Computed values

At the TASK level, a 2D slab of cadmium tin iodide (CdSn2I6) in C2/m, no. 12 (layer number N = 1) shows a conduction band minimum below the vacuum level of 3.10 eV.

At the r2SCAN meta-GGA level, BaPbFeMoO6 in R3m, no. 160 shows a mass density of 7.65 g/cm³, a formation energy with respect to competing phases of 85 meV/atom, an energy of cohesion of 5.34 eV/atom and a DOS at the Fermi level of 0.18 per eV per atom.

At the HSE06 hybrid DFT level, C on the Si site (C(Si)) in a-ZrSiO (atomic ratio Zr:Si:O = 16.7:16.7:66.7) (remark: this method missed its lab check; a learned potential made the glass) shows a standard deviation over sites of the vertical charge transition level above the VBM, charge -2 to -1 of 0.26 eV.

According to r2SCAN meta-GGA, Co–Ni–Zr metallic glass (57 at.% Co, 32 at.% Ni and 11 at.% Zr) (remark: a learned potential made the glass) has a ρ of 8.606 g/cm³ and an E_form of -0.017 eV/atom.

At the r2SCAN meta-GGA level, ordered Cd0.25Zn0.75Te in P-43m, no. 215 shows a lowest ω_opt(Γ) (< 0 if imaginary) of 46.26 cm-1.

At the r2SCAN+U level, sodium vanadium fluoride (NaVF5) in C2/c, no. 15 shows a largest atomic magnetic moment of 0.76 μB, a μ0M of 0.00 T and an energetic preference for ferromagnetism over the lowest-lying alternative ordering of -1 meV per magnetic atom.

According to r2SCAN meta-GGA, barium zinc gallium germanide (BaZn2GaGe) in I4mm, no. 107 has an unscreened free-electron (Drude) plasma energy of 4.57 eV, a lowest of the three principal unscreened plasma energies of 3.82 eV, a position of the lowest plasmon resonance of 11.83 eV, a fraction of incident sunlight absorbed by an opaque specimen of 46 %, a luminous transmittance of a 10 nm thick film of 23 % and a width of the photon-energy range with hyperbolic dispersion of 0.00 eV.

At the r2SCAN meta-GGA level, Ti2NbMo3 intermetallic in Cmmm, no. 65 shows a mean Bader charge on titanium atoms of 1.12 e, a mean Bader charge on niobium atoms of 0.44 e and a mean Bader charge on molybdenum atoms of -0.89 e.

At the r2SCAN meta-GGA level, Y3NiIr2In3 intermetallic in P-62m, no. 189 shows a resistivity × MFP, worst axis of 26.6 ×10⁻¹⁶ Ω m².

At the r2SCAN+rVV10 level, sodium osmium bromide (Na3OsBr8) in C222, no. 21 shows an E_form of -0.92 eV/atom.

According to r2SCAN+rVV10, rubidium copper gold sulfide (Rb2CuAuS2) in C2/m, no. 12 has a DOS effective mass md* of the conduction band of 0.68 mₑ, a 300 K effective density of conduction-band states NC of 1.4e+19 per cm³, an energy offset of the second conduction band from the first of 0.31 eV, a mh of 0.51 mₑ, a m*_DOS,h of 2.7 mₑ and a Nv at 300 K of 1.1e+20 per cm³.

At the r2SCAN+rVV10 level, chromium niobium sulfide (CrNb3S6) in P6_322, no. 182 shows a largest atomic magnetic moment of 2.78 μB, a μ0M of 0.20 T, a spin polarization ratio at the Fermi energy (absolute value) of 89 % and an energetic preference for ferromagnetism over the lowest-lying alternative ordering of 17 meV per magnetic atom. In experiments on CrNb3S6 (P6322), the saturation moment per atom is 0.268 μB (sqrt3 x sqrt3 Cr-intercalated 2H-NbS2, single crystal, 2 K, M(H) magnetometry).

According to r2SCAN meta-GGA, Y2Ir3PdGa4 in P-4m2 has a N(EF) with SOC of 0.48 per eV per atom.

At the r2SCAN with HSE06's shift level, a-Si-Al-B-O-N (cation ratio Si:Al:B = 52:34:14, N/(N+O) = 0.45) (remark: a learned potential made the glass) shows a computed band gap energy by the Tauc method of 5.10 eV and a refractive index n at λ = 633 nm of 1.772.

At the r2SCAN meta-GGA level, hafnium tungsten nickel germanide (Hf2WNi4Ge4) in Immm, no. 71 shows a computed VBM–CBM gap of 0.00 eV.

At the r2SCAN with spin–orbit coupling level, Ca2MgBi2 intermetallic in Cmc2_1, no. 36 (remark: The undoped crystal's own electrons and holes change the coefficient by 10 μV/K or more up to 10¹⁸ per cm³ at 300 K, up to 10¹⁹ at 600 K and up to 10¹⁹ at 900 K, and the second set's often at heavier doping and lower temperature too. Those values, of which some even have their sign reversed, hang on the gap, and on giving electrons and holes the same relaxation time. r2SCAN usually makes a gap too narrow. HSE06 gives these bands a gap of 0.20 eV) shows an intrinsic Seebeck coefficient along the a axis at 300 K of -316 μV K⁻¹, an intrinsic Seebeck coefficient along the a axis at 600 K of -228 μV K⁻¹, an intrinsic Seebeck coefficient along the a axis at 900 K of -186 μV K⁻¹, a Seebeck coefficient Sb of the undoped material at 300 K of 222 μV K⁻¹, a Seebeck coefficient Sb of the undoped material at 600 K of 132 μV K⁻¹ and a Seebeck coefficient Sb of the undoped material at 900 K of 107 μV K⁻¹.